HfZr2TaN4 [P2/m]; r2SCAN meta-GGA; absorption of a small sphere in water (400 to 700 nm) 44 μm²/μm³; absorption of a small sphere in water (700 to 1350 nm) 0.71 μm²/μm³
PbSnS2 [Amm2]; DFT-LDA; lowest optical phonon at the zone centre (negative if imaginary) -76.85 cm⁻¹
cubic SnTe(100) covered by cubic RuAl(100); r²SCAN+rVV10; shortest distance across 2.58 Å; interface dipole -0.09 eV
Pd₃Sc₂Ge₂ [C2/m, monoclinic]; r2SCAN meta-GGA; shear modulus 46.4 GPa; Young's modulus 124 GPa; Poisson ratio 0.33; density 7.75 g/cm³; hydrostatic bulk modulus 123 GPa; universal anisotropy index 0.96
orpiment (As₂S₃), uniaxially strained by -2.4% along [001]; revM11; computed band gap 7.7 eV; vs experimental value: unstrained As2S3 (monoclinic, P21/c): band gap = 2.5 eV
GaZnON [Pmc2₁, orthorhombic], for T = 300 K; r2SCAN meta-GGA; frequency below which heat is carried (50%) 67 cm-1; frequency below which heat is carried (90%) 171 cm-1
FeNa₂F₅ [C2/c, monoclinic], for T = 300 K; r²SCAN+U; median free path (heat carriers) 6.7 nm; median speed (heat carriers) 2.2 km/s; median lifetime (heat carriers) 2.5 ps
Cu₃LaS₃ [P3̄1m, trigonal], for T = 300 K; r2SCAN meta-GGA; median free path (heat carriers) 19 nm; median speed (heat carriers) 2.3 km/s; median lifetime (heat carriers) 7.7 ps
Ga₂InAgCl₈ [P3̄, trigonal]; r²SCAN+rVV10; nearest neighbours (Ga–Cl) 2.18 Å; nearest neighbours (Ag–Cl) 2.71 Å; nearest neighbours (In–Cl) 3.59 Å
CuRbO [I4/mmm, tetragonal]; r²SCAN+rVV10; computed band gap 1.5 eV
Mg₃CuO₄ [I4/mmm, tetragonal]; r²SCAN+U+rVV10; largest atomic moment 0.63 μB; magnetisation 0.00 T; lead of parallel spins over the best other order -122 meV per magnetic atom
ScY₂Sb₃ [C2/m, monoclinic]; r²SCAN+rVV10; elastic constant (C11) 119 GPa; elastic constant (C12) 34.8 GPa; elastic constant (C13) 48.4 GPa; elastic constant (C22) 119 GPa; elastic constant (C23) 48.5 GPa; elastic constant (C33) 105 GPa
LiCu2P [P63/mmc]; rev-vdW-DF2; magnetic moment 0.0 μB per atom
GeSb2Te4 [R3m], at 300 K; r²SCAN+rVV10; median speed (heat carriers along the best direction) 1.1 km/s; median lifetime (heat carriers along the best direction) 7.2 ps
NaHgBi [F-43m]; r²SCAN+rVV10; formation energy -0.2 eV per atom
Ge₇Si₉ [P1, triclinic]; r2SCAN meta-GGA; electrons per atom (filled shells, Ge 4s) 1.3; band centre from the valence band top (filled shells, Ge 4s) -9.33 eV; electrons per atom (filled shells, Ge 4p) 2.8; band centre from the valence band top (filled shells, Ge 4p) -3.66 eV; electrons per atom (filled shells, Si 3p) 2.7; band centre from the valence band top (filled shells, Si 3p) -3.86 eV
Cu₂GeTe₃ [Imm2, orthorhombic], Sb at infinite dilution; r²SCAN+rVV10 (remark: it replaces Te; with a chemical potential of -0.14 eV for the replaced atom); heat of solution from its element 0.11 eV
Sc2BiAs [P63/mmc]; r2SCAN meta-GGA; bulk modulus 77 GPa
SnCu₄Ge [Cmcm, orthorhombic]; r2SCAN meta-GGA; states at the Fermi level per eV per atom of its element (Cu 3d) 0.12; states at the Fermi level per eV per atom of its element (Sn 5s) 0.094; states at the Fermi level per eV per atom of its element (Sn 5p) 0.42; states at the Fermi level per eV per atom of its element (Ge 4s) 0.085; states at the Fermi level per eV per atom of its element (Ge 4p) 0.55
Al₂Ag₂Se₃S [C2, monoclinic], N substitutional on S (N_S), growth conditions most conducive to defect formation; r²SCAN with HSE06 band edges (remark: further charges may be stable); formation energy with Fermi level in mid gap 1.97 eV
TiPbO₃ [R3m, rhombohedral]; HSE06 hybrid DFT; static dielectric constant 188; vs experimental value: TiPbO3 (perovskite, P4mm): static permittivity = 200 (approximate value)
AgYSrSe₃ [Cmcm, orthorhombic]; r²SCAN+rVV10 shifted to the HSE06 gap; refractive index at long wavelengths 2.57; electronic permittivity 6.63; refractive index at 589 nm 2.78; birefringence at long wavelengths 0.030; birefringence at 589 nm 0.046; onset of direct absorption at 1 per μm 2.52 eV
rocksalt RbF, using the r²SCAN-relaxed structure; G₀W₀@PBE; computed least direct gap 9.69 eV; vs experimental value: band gap = 10.3 eV
PtBiS [P2₁3, cubic]; r2SCAN meta-GGA; plasma frequency 2.93 eV; rms Fermi velocity 3.66 ×10⁵ m/s; resistivity times mean free path 24.1 ×10⁻¹⁶ Ω m²
PdZn₇Sb₁₆F₆₄ [C2/m, monoclinic]; HSE06 hybrid DFT; computed band gap with spin-orbit coupling 2.73 eV
Np₂PaK₃O₉ [P3̄m1, trigonal]; r2SCAN meta-GGA; hole mass (in the ab plane) 5.2 m_e; hole mass (along c) 50 m_e
InYSe₃ [R3m, rhombohedral], for T = 600 K; r²SCAN+rVV10; median free path (heat carriers) 22 nm; median speed (heat carriers) 1.7 km/s; median lifetime (heat carriers) 11 ps
Zn₂GeSiN₄ [P2₁, monoclinic], interstitial H atom (Hᵢ); r²SCAN with HSE06 band edges; transition level above valence band (+1/-1) 3.34 eV; transition level below conduction band (+1/-1) 0.82 eV
Pd₂La₃Ge₄ [C2/m, monoclinic], uniaxially strained by -0.5% along [010]; MVS; density of states within about 0.2 eV of the Fermi level 0.447 states/eV per atom
cubic FeSi(110) covered by fcc Cu(110); r²SCAN+rVV10 (remark: this method failed a lab check: work of separation); work of separation 3.67 J/m²
U₂PaCs₃As₆ [C2/m, monoclinic]; r²SCAN+rVV10 shifted to the HSE06 gap; computed onset above band gap 0.37 eV; onset of direct absorption at 10 per μm 1.56 eV; direct absorption at 589 nm 32 per μm; efficiency of an ideal solar cell 0.5 μm thick by direct absorption 22.7 %
(100) AlScN₂ surface [P4/nmm, tetragonal], 12.3 Å thick film; DFT (PBEsol); surface ionization energy 3.9 eV